Compound & Space group & Theory & Remark & Result & measured \\
\hline
InZnNiPd & F$\bar{4}$3m, #216 & GAM & - & elastic constant C44 77.89 GPa; Poisson's ratio (Hill average) 0.344 & - \\
Fe$_2$Zr$_2$GeSb & I$\bar{4}$2d, #122 & r2SCAN & - & volume 18.9 Å³ per atom & - \\
SrBaAs$_2$ & P$\bar{6}$2m, #189 & r2SCAN with spin–orbit coupling & The undoped crystal's own electrons and holes change the coefficient by 10 μV/K or more up to 10¹⁸ per cm³ at 600 K and up to 10¹⁹ at 900 K, and the second set's often at heavier doping and lower temperature too. Those values, of which some even have their sign reversed, hang on the gap, and on giving electrons and holes the same relaxation time. r2SCAN usually makes a gap too narrow. HSE06 gives these bands a gap of 0.82 eV & undoped carriers of each sign (300 K) 6.7e+14 per cm³; undoped carriers of each sign (600 K) 3.7e+17 per cm³; undoped carriers of each sign (900 K) 5e+18 per cm³ & - \\
BaCu2SiSe3S & P1 & HSE06 & - & calculated band gap 2.13 eV & - \\
Ce1 Hf1 O8 Sr4 & P2/m, No. 10 & r2SCAN & - & field gradient Vzz (Ce) 16.8 ×10²¹ V/m²; field gradient's asymmetry (Ce) 0.03; field gradient Vzz (Hf) -40.3 ×10²¹ V/m²; field gradient's asymmetry (Hf) 0.93; quadrupole coupling size (Hf) 3287 MHz; highest NQR line (Hf) 639 MHz & - \\
Ce$_{15}$B$_8$N$_{25}$ & R$\bar{3}$c, #167 & HSE06 & - & volume 12.7 Å³ per atom & volume = 13.38 Å³/atom (diffraction) \\
CoNi$_2$AgF$_8$ & Cmmm, #65 & HSE06 & - & sizes of the largest moments within atomic spheres (Co) 2.70 μB; sizes of the largest moments within atomic spheres (Ni) 1.74 μB; sizes of the largest moments within atomic spheres (Ag) 0.58 μB & - \\
NpTl$_2$CsCl$_8$ & P$\bar{1}$, #2 & r2SCAN+rVV10 & - & formation energy -1.72 eV per atom & - \\